Calculated properties

DFT (PBEsol) gives Hf2TiCN2 (P3m1) a phonon-limited resistivity at 300 K of 17.0 μΩ cm.
PET-MAD, harmonic (on a structure that the potential relaxed and DFT didn't) gives As2Pd2Sr (P4/mmm) a lowest optical phonon at Γ (negative if imaginary) by a learned potential of 86 cm⁻¹, a highest phonon at Γ without the LO shift by a learned potential of 206 cm⁻¹, a lowest phonon among the waves that double the cell (negative if imaginary) by a learned potential of 42 cm⁻¹, a most imaginary phonon (negative, or 0 if there is none) by a learned potential of 0 cm⁻¹, a top of the phonon spectrum by a learned potential of 211 cm⁻¹ and a mean phonon frequency by a learned potential of 117 cm⁻¹.
PET-OMAD-S+D3(BJ) (machine-learned potential) gives antifluorite K2Se (2 GPa) a mean lattice thermal conductivity at 300 K of 4.926 W/(m K) and a mean lattice thermal conductivity at 300 K with a single isotope of each element of 4.990 W/(m K).
PW91 gives LaRuSi (P4/nmm) a theoretical band gap of 0.00 eV.
vdW-DF-C09 predicts that AuGeLa (P63mc) (remark: doubtful) has a density of states within about 0.2 eV of the Fermi level of 0.124 states/eV per atom.
DFT (r2SCAN) gives GeLiNiRu (Pnma) an energy above competing phases of 6 meV/atom and a states at Fermi level of 0.36 per eV per atom.
r²SCAN+D4 gives LuOI (Cmcm) a formation energy of -2.89 eV per atom.
DFT (PBEsol) predicts that BrLi (Fm-3m) (fixed LiCl cell) has a mean distance to the nearest neighbour of 2.530 Å and a mean distance from the Br site to its 6 nearest neighbours of 2.530 Å.
DFT (PBEsol) predicts that B2LiNb2 (P4/mbm) has a logarithmic mean energy of the phonons that couple of 28.2 meV, a London penetration depth without defects of 69 nm, a coherence length without defects of 103 nm, a spread of the superconducting gap over the Fermi surface of 51 % and a product of λ and the phonons' mean square energy of 817 meV².
DFT (r2SCAN) predicts that Cs2O6PaTa (Fm-3m) has a density of 8.27 g/cm³, an energy above competing phases of 89 meV/atom and a cohesive energy of 6.26 eV/atom.
DFT (PBE) gives ordered In0.5Ga0.5N (P3m1) (remark: doubtful: it includes the strain energy of another functional's geometry) a formation energy of -0.08 eV per atom.
DFT (PBEsol) predicts that AlNiRuTi (P4mm) has an elastic constant C13 of 124.5 GPa, an elastic constant C33 of 348.0 GPa, an elastic constant C44 of 90.02 GPa, a Drude plasma energy (mean over directions) of 3.635 eV, a Drude plasma energy (in the basal plane) of 4.290 eV and a Drude plasma energy (along c) of 1.683 eV.
r²SCAN+U predicts that Fe3Li2O8Ru (P63mc) has a formation energy of -1.71 eV per atom.
HSE06@PBE gives cristobalite-type BO4P (I-4) ((100) biaxial strain, ε_∥ = +3%, ε_⊥ = 0) a theoretical band gap of 9.16 eV.
DFT (r2SCAN) gives Ga2IrLu (Cmcm) a density of 11.99 g/cm³, an energy above competing phases of 17 meV/atom, a cohesive energy of 5.09 eV/atom and a states at Fermi level of 0.52 per eV per atom.
DFT (r2SCAN) gives AuCsO2 (Pmmm) a density of 7.60 g/cm³ and a cohesive energy of 3.26 eV/atom.
r²SCAN+rVV10 gives RbNa5Bi2 (P3m1) a density of 3.77 g/cm³, an energy above competing phases of 28 meV/atom and a cohesive energy of 1.93 eV/atom.
hybrid DFT (HSE06) gives BiO6Sr2Ta (P-1) a formation energy of -2.58 eV per atom.
PET-OMAD-S (machine-learned potential) predicts that In (I4/mmm) (at 2 GPa) has a volume of 24.5 Å³ per atom. As measured, In (I4/mmm) at ambient pressure has a volume of 26.14 Å³/atom (diffraction).
DFT (r2SCAN) predicts that FeKS5Y2 (P3m1) has a gain of the lowest order found, collinear or not, over the try's own of 0.7 meV per magnetic atom, a gain of a non-collinear order with the crystal held of 19.4 meV per magnetic atom, an angle between the nearest spins that lie on no one line of 120 °, a gain of a non-collinear order over the lowest collinear one of 0.7 meV per magnetic atom, a gain of a non-coplanar order over the lowest flat or collinear one of 0.0 meV per magnetic atom and a lead of the lowest order, collinear or not, over parallel spins of 327 meV per magnetic atom.
DFT (r2SCAN) gives Br2CsIn (Imma) a volume of 38.2 Å³ per atom.
DFT (PBE) gives anti-CdI2-type Ti2O (P-3m1) a density of states within about 0.2 eV of the Fermi level of 0.365 states/eV per atom and a mean Fermi velocity of 3.655 10⁵ m/s.
VASP (PBEsol with hybrid band edges) gives ZnO (dopant: Li, doping density: 10^20.6/cm³, growth: 1300 °C at anion share 1) a Fermi level at 300 K of 0.459 eV, a log10 of the solubility per cm³ of 21.19 and a supersaturation of -0.107 eV.
r²SCAN+rVV10 predicts that Cl9Mo2Rb3 (P63/mmc) has a formation energy of -1.79 eV per atom.
PBE0@PBE predicts that rock-salt CaSe (Fm-3m) (at 2 GPa) has a theoretical smallest direct gap of 4.769 eV. When CaSe (Fm-3m) at ambient pressure is measured, the smallest direct gap is 4.9 eV (at an unstated temperature).
r²SCAN+U gives LaMnO3 (P21/c) a largest atomic moment of 3.47 μB, a magnetisation of 0.77 T and a lead of parallel spins over the best other order of 25 meV per magnetic atom. In the lab, LaMnO3 (orthorhombic, Pnma) shows an ordered moment of 3.87 μB (for Mn).
DFT (PBEsol) predicts that CsAu (Pm-3m) (+1% biaxial strain in the (001) plane) has a shear modulus (Hill average) of 8.10 GPa, a Young's modulus (Hill average) of 20.54 GPa, an energy relative to the unstrained cell of 0.311 meV/atom, a mean in-plane stress, positive in tension of 0.216 GPa and a Poisson's ratio (Hill average) of 0.267.
DFT (PBEsol) gives ScInGaN3 (P3m1) (+1.5% biaxial strain in the (0001) plane) a bulk modulus of 184 GPa.
DFT (r2SCAN) predicts that InLiTl (P4mm) has a density of 7.89 g/cm³, an energy above competing phases of 62 meV/atom, a cohesive energy of 2.21 eV/atom and a states at Fermi level of 0.35 per eV per atom.
r²SCAN+D4 gives Br2FLi6N (Fm-3m) a volume of 13.7 Å³ per atom.
rev-vdW-DF2 predicts that As4FO6Tl (P1) has a density of 4.45 g/cm³ and an energy above competing phases of 52 meV/atom.
PET-OMAD-S (machine-learned potential) gives HfSTe (F-43m) a bulk modulus of 37 GPa.